Crystal & Symmetry & Functional & Volume per atom [Å³/atom] & experiment \\
\hline
RhPt$_2$Cu & I4/mmm & r2SCAN & 14.0 & - \\
GdCrB$_4$ & Pbam & r2SCAN & 10.0 & - \\
Zn$_2$Hg$_4$STe$_5$ & P3m1 & PET-OMAD-S (machine-learned potential) & 30.7 & - \\
NbZrGe$_2$As$_2$ & P4mm & optB88-vdW & 18.7 & - \\
Zn3WN4 & I-42m & r2SCAN & 12.1 & - \\
ordered Ga$_{0.75}$Al$_{0.25}$As & Amm2 & HISS & 22.5 & - \\
Ba$_3$Pt$_2$InO$_9$ & P6$_3$/mmc & r2SCAN & 14.5 & - \\
Mo$_2$B (dimolybdenum boride) & P$\bar{3}$1m & GAM & 12.8 & Mo2B (I4/mcm): volume = 12.15 Å³/atom (diffraction) \\